We ran r2SCAN meta-GGA on La5IrIn2 (#55) and found that its EFG tensor eigenvalue Vzz for In is 4.50 ×10²¹ V/m², its ηQ(In) is 0.99, its In quadrupolar coupling constant CQ (absolute value) is 84.1 MHz and its In NQR frequency ν_NQR (highest line) is 12.8 MHz.

We ran r2SCAN+rVV10 on Ba2Eu2BiSbO (I4mm) and found that its Bi quadrupolar coupling constant CQ (absolute value) is 4.87 MHz, its Bi NQR frequency ν_NQR (highest line) is 0.811 MHz, its EFG tensor eigenvalue Vzz for Sb is -0.45 ×10²¹ V/m², its ηQ(Sb) is 0.00, its Sb quadrupolar coupling constant CQ (absolute value) is 5.89 MHz and its Sb NQR frequency ν_NQR (highest line) is 1.77 MHz.

When LaRhPdIn (#187) is calculated with r2SCAN meta-GGA, the electronic DOS at the Fermi energy is 0.54 per eV per atom.

We ran LAK on Ti2NbBi (#123) and found that its average volume per atom is 19.9 Å³ per atom.

We ran r2SCAN+U on Sr3Mn2RhO9 (#164) (remark: has imaginary modes; may be too low, without LO-TO splitting) and found that its phonon cutoff frequency is 719 cm⁻¹.

When Na2PbCd3O6 (#151) (temperature: 300) is calculated with Boltzmann equation in PET-MAD, on a structure that the potential relaxed and DFT didn't, the directionally averaged lattice contribution to the thermal conductivity at 300 K (MLFF + BTE) is 2.34 W/m-K, the κL along the highest-κL direction (BTE, MLIP, 300 K) is 2.67 W/m-K, the smallest principal value of the MLIP-based BTE lattice thermal conductivity tensor at 300 K is 1.66 W/m-K, the ratio of largest to smallest principal lattice thermal conductivity at 300 K from the phonon Boltzmann equation with a machine-learnt potential is 1.61, the orientation-averaged phonon thermal conductivity at 300 K excluding phonon-isotope scattering (BTE with MLIP force constants) is 2.35 W/m-K and the mean relative phonon linewidth at 300 K (BTE, machine-learning potential) is 4.07 %.

We ran r2SCAN meta-GGA on TaIrZn2 (#59) and found that its unscreened Drude ħω_p is 3.50 eV, its smallest eigenvalue of the unscreened plasma frequency tensor is 3.18 eV, its lowest-energy plasmon is 15.13 eV, its solar absorptance of an opaque sample is 48 %, its visible light transmittance of a 10 nm film is 22 % and its hyperbolic window width is 0.00 eV.

When Sr4Ga(CN2)N3 (#14) is calculated with r2SCAN meta-GGA, the average volume per atom is 16.8 Å³ per atom. Measurements on it find a volume of 16.73 Å³/atom (150 K, diffraction).

When TaNi2TeSe (#62) is calculated with r2SCAN+rVV10, the vertical distance between the top and bottom atoms of a layer is 5.07 Å, the interlayer spacing in the crystal is 8.24 Å and the nearest atom-pair distance across the interlayer gap is 3.86 Å.

We ran r2SCAN shifted to the HSE06 gap on Eu2TeF2 (I4/mmm) and found that its calculated onset energy in excess of the band gap Eg is 0.17 eV, its threshold energy for direct absorption of 10 per micrometer is 2.71 eV, its direct-transition absorption coefficient α(589 nm) is 0.00 per μm and its ideal solar conversion efficiency of a 0.5 micron thick PV cell without phonon-assisted absorption is 13.3 %.

When CaBiS2Br (C2/m) is calculated with HSE06 hybrid DFT, the formation enthalpy is -1.34 eV atom⁻¹.

When Cmcm BaPd(111) with a Pm-3m ScRh3(100) overlayer is calculated with r2SCAN+rVV10, the work of separation per unit area is 2.54 J/m2, the minimum distance across the interface d_min is 2.61 Å and the CPD is 2.32 eV.